Computed values

Crystal, Space group, System, measured, Functional, Remark, Heat of formation [eV per atom]
Pb3ZrS2, "P-3m1, No. 164", -, -, DFT-r2SCAN, -, -0.9
tetragonal lanthanum orthovanadate, "I41/amd, No. 141", -, -, DFT-r2SCAN, -, -3.3
RhGa3, "Cmcm, No. 63", -, "RhGa3 (P42/mnm): formation enthalpy = -179.6 kJ/mol (powder, high-temperature direct synthesis calorimetry)", DFT-PBE, -, -0.4
Hg2Mo4Te3Se5, Pm, -, -, r2SCAN+rVV10, -, -0.5
Li3Al2GaO6, "C2/m, No. 12", -, -, DFT-PBEsol, -, -2.6
HoScO2Br2, "Pmma, No. 51", -, -, r2SCAN+rVV10, -, -3.2
B3 beryllium monosulfide, -, -, formation enthalpy = -56.1 kcal/mol (298 K), DFT-r2SCAN, -, -1.2
La2Pd2Cd, "P4/mbm, No. 127", -, -, DFT-PBE, -, -0.8
CaPtZnSi2, "I4mm, No. 107", no spin, -, DFT-r2SCAN, -, -0.6
hexagonal BaVS3, P63/mmc, -, -, DFT-r2SCAN, -, -1.6
rock-salt InN, Fm-3m, -, "InN (P63mc): formation enthalpy = -4.8 kcal/mol, or -0.104 eV/atom (298 K)", PET-MAD-S 1.6 (machine-learned potential), -, 0.0
MgZnO2, I41/amd, -, -, DFT (LDA), doubtful: it includes the strain energy of another functional's geometry, -2.3
C54 TiSi2, Fddd, -, "formation enthalpy = -170 kJ/mol, or -0.59 eV per atom (by high-temperature calorimetry)", DFT-r2SCAN, -, -0.5
Cd3STe2, "I-4m2, No. 119", -, -, DFT (LDA), doubtful: it includes the strain energy of another functional's geometry, -0.4
GaIn2P3, "I-4m2, No. 119", -, -, DFT-PBEsol, -, -0.2
thallous chloride, "Cmcm, No. 63", -, TlCl (Pm-3m): formation enthalpy = -49.37 kcal/mol (298 K), r2SCAN+rVV10, -, -1.2
TaRuRhAl, P4mm, -, -, PET-OMat-S (machine-learned potential), -, -0.7
TiMoB4, "Immm, No. 71", -, -, DFT-PBEsol, -, -0.8
Ca4Al5B11O28, "P2, No. 3", -, -, DFT-r2SCAN, -, -3.0
Ta2Se, P4/nmm, -, -, r2SCAN+rVV10, -, -0.5
SrCaCu2, P63mc, -, -, DFT-r2SCAN, -, -0.1
orthorhombic dicalcium silicide, -, -, "formation enthalpy = -168 kJ/mol (powder, 298 K, Knudsen effusion mass spectrometry and microbalance)", DFT-r2SCAN, -, -0.5
CsCaScTe3, "Cmcm, No. 63", -, -, DFT-PBE, -, -1.3
TiMoC, R3m, -, -, SevenNet-l3i5 (machine-learned potential), -, -0.5